Simulation summary

Compound & Space group & Case & Functional & Remark & Cell volume per atom [Å³ per atom] & experimental value \\
\hline
C6F4BrNO & No. 4 & - & rVV10 & - & 14 & - \\
RbKCuAs & No. 11 & - & r2SCAN+rVV10 & - & 29 & - \\
ZnSb & Imm2 & - & r2SCAN+rVV10 & - & 25 & ZnSb (Pbca): volume 24.41 Å³/atom (diffraction) \\
C12H8Cl2N2O5 & Cc & - & r2SCAN+rVV10 & - & 10 & - \\
CsKMoO4 & No. 11 & - & r2SCAN meta-GGA & - & 23 & - \\
In3GaAlP5 & No. 44 & - & DFT (PBEsol) & - & 23 & - \\
montroydite (mercury(II) oxide) & - & +1.5% strain applied along the [100] axis & r2SCAN+rVV10 & - & 16 & unstrained HgO (Pnma): volume 16.07 Å³/atom (diffraction) \\
CoNi3Ga4Ge4 & No. 121 & -2.4% strain applied along the [110] axis & PET-OMat-S (machine-learned potential) & - & 15 & - \\
K2NaTiOF5 & No. 107 & - & SevenNet-l3i5+D3(BJ) (machine-learned potential) & - & 15 & - \\
Li4IrO4 & No. 87 & - & HSE06 hybrid DFT & not the ground state & 10 & - \\
In5Te6 & No. 12 & -3% (010) biaxial strain & HSE06 hybrid DFT & - & 30 & - \\
CaTi2O5 & No. 5 & - & r2SCAN meta-GGA & - & 12 & - \\
TaVO4 & I41md & - & r2SCAN+U & - & 11 & - \\
tetraberyllium boride & No. 87 & - & r2SCAN meta-GGA & - & 8 & Be4B (P4/nmm): volume 8.00 Å³/atom (diffraction) \\
Co5Pt & No. 65 & - & r2SCAN meta-GGA & - & 12 & - \\
sodium bismuth sulfide & No. 166 & - & r2SCAN meta-GGA & - & 24 & - \\
CaCr1.5Al0.5O4 & Pnma & random alloy & r2SCAN+U & - & 10 & - \\
Ba3PbSbSe2Br & Immm & - & PET-OMAD-S (machine-learned potential) & - & 36 & - \\
KSbF5 & No. 1 & - & r2SCAN+rVV10 & - & 16 & - \\
MnTa2Te6 & C2/m & - & r2SCAN+rVV10 & - & 27 & - \\
La5CuCd2 & No. 140 & - & DFT (PBEsol) & - & 29 & - \\
CrTi4Te8 & C2/m & - & r2SCAN+rVV10 & - & 26 & - \\
LiTaO2 & No. 166 & - & r2SCAN+rVV10 & - & 9 & - \\
MgCdSn2P4 & No. 82 & - & r2SCAN meta-GGA & - & 25 & - \\